## ZrNiPtIn in F-43m
r2SCAN meta-GGA results
L*: 72
a* value: -2
b* coordinate in CIELAB colour space: 4
colour coordinate C* (CIELAB): 4

## SrH₂PbO₂Br₂ in Cm
MACE-MPA-0+D3(BJ) (machine-learned potential) results
formation enthalpy: -1.80 eV atom⁻¹

## Zn₃AuZr₄ in P4/mmm
OFR2 results
density of states N(E) averaged over approximately EF ± 0.2 eV: 0.636 states/eV per atom

## C₄H₅BrClN₃ in P-1
r²SCAN+D3(BJ) results
remark: doubtful
hole effective mass (harmonic mean over directions): 1.626 m0

## Pd5AuAl6 in Cmmm
r2SCAN meta-GGA results
computed band gap in the presence of spin-orbit coupling: 0.00 eV

## Rh(111) on Sc2Si2O7(111) (thortveitite structure)
r²SCAN+rVV10 with HSE06 band edges results
electron barrier height: 2.79 eV

## wurtzite-derived zinc silicon nitride, aluminum dopant on a zinc site (Al_Zn)
r²SCAN with HSE06 band edges results
trap level Et − Ev (0/+1): 4.80 eV
trap depth Ec − Et (0/+1): 0.05 eV

## PdYbF₆ in R-3
r²SCAN shifted to the HSE06 gap results
static refractive index n(0): 1.78
electronic part of the relative permittivity (εel): 3.18
589 nm refractive index: 1.98
birefringence Δn at long wavelengths: 0.273
589 nm birefringence: 0.625
direct-transition absorption onset at α = 1 × 10⁴ cm⁻¹: 2.58 eV

## SrAl₂P₂O₈F₂ in P2₁2₁2₁, neutral oxygen vacancy (V_O), site 4a at 0.21 0.53 0.95, O-rich
r2SCAN meta-GGA results
E_f (unrelaxed): 5.71 eV
change in total magnetic moment: 0.0 μB

## B1 lithium hydride, lithium vacancy (V_Li)
r²SCAN with HSE06 band edges results
trap level Et − Ev (-1/+1): 1.58 eV
trap depth Ec − Et (-1/+1): 2.39 eV

## SnIr₄Y₂Ge₃ in P-4m2
r2SCAN meta-GGA results
absorption cross section per unit volume of a small sphere in water from 400 to 700 nm: 17 μm²/μm³
absorption cross section per unit volume of a small sphere in water from 700 to 1350 nm: 5.8 μm²/μm³

## manganese selenate in Cmcm
r²SCAN+U results
B/G ratio: 1.92
vl: 5.02 km/s
transverse wave speed cT: 2.78 km/s
mean acoustic wave velocity: 3.10 km/s
characteristic Debye temperature Θ: 391 K
minimum lattice thermal conductivity: 1.1 W/mK

## Zn₂Sr₄SbP₃ in Cm
r2SCAN meta-GGA results
volume per atom: 26.9 Å3/atom

## Zn₂AcKH₈ in P-3
r2SCAN meta-GGA results
computed minimum direct energy gap: 3.60 eV
computed band gap in the presence of spin-orbit coupling: 3.49 eV

## gallium niobate in F-43m
DFT (PBEsol) results
volume per atom: 25.0 Å3/atom
measured: GaNbO4 (C2): volume = 12.59 Å³/atom (diffraction)

## CuSr in R-3m, -1% uniaxial strain along [0001]
DFT (PBEsol) results
remark: without LO-TO splitting
top zone-centre optical mode: 186 cm^-1